Calculated properties

compound	space group	system	method	remark	energy of formation [eV per atom]	experiment
Ba₂NiH₄	C2/c	-	r2SCAN meta-GGA	-	-0.51	-
Y₂Ru₃Cu	R3̄m	-	WC	doubtful: it includes the strain energy of another functional's geometry	-0.26	-
Hf₃AuAl₃Si₂	P6̄2m	-	HSE06 hybrid DFT	doubtful: it includes the strain energy of another functional's geometry	-0.55	-
Ni₅GeS₂	I4/mmm	-	rev-vdW-DF2	-	-0.41	-
ScPt₂Ga	I4̄m2	-	MACE-MPA-0 (machine-learned potential)	-	-0.95	-
Y2Pt3AgGa4	P-4m2	-	r2SCAN meta-GGA	-	-0.89	-
C₆H₁₂Cl₄Hg₂N₄	Fddd	-	r2SCAN+rVV10	-	-0.25	-
Cs3GdO3	C2/m	-	r2SCAN+rVV10	-	-2.11	-
V2NiCu	P4/mmm	-	r2SCAN meta-GGA	-	-0.04	-
HgSiSbH	P3m1	-	r2SCAN+rVV10	-	0.18	-
rutile-type PdF₂	P4₂/mnm	started as Pnnm	r2SCAN meta-GGA	-	-1.26	formation enthalpy -495 kJ/mol (at 298 K, by solution calorimetry)
BaIrSbO6	P312	-	r2SCAN meta-GGA	-	-1.71	-
Rb2ScNp3O12	R-3m	-	r2SCAN meta-GGA	-	-2.91	-
ScAg₃As₂O₈	C2/m	-	SevenNet-l3i5 (machine-learned potential)	-	-1.30	-
Tb₂Nb₃Ge₄	Pnma	-	r2SCAN meta-GGA	-	-0.83	-
Sc₂CoNi₅B₄	Cmmm	-	r2SCAN+rVV10	-	-0.53	-
Pt₂HfS₆	P3m1	-	r2SCAN+rVV10	-	-0.89	-
Nb3W2	I4/mmm	-	PET-MAD-S 1.6 (machine-learned potential)	-	-0.02	-
Cs2Na2ZrSe4	C222	-	GAM	-	-1.05	-
ScSnTe	P4/nmm	-	HSE06 hybrid DFT	doubtful: it includes the strain energy of another functional's geometry	-0.88	-
Cd₅SeS₄	I4/m	-	r2SCAN meta-GGA	-	-0.71	-
Ta₃ZnN	Cmcm	-	r2SCAN meta-GGA	-	-0.62	-
LiTiO(PO₄)	P1̄	-	r2SCAN meta-GGA	-	-2.83	-
Pb₂ZnSSe₂	I4mm	-	GGA-PBEsol	-	-0.44	-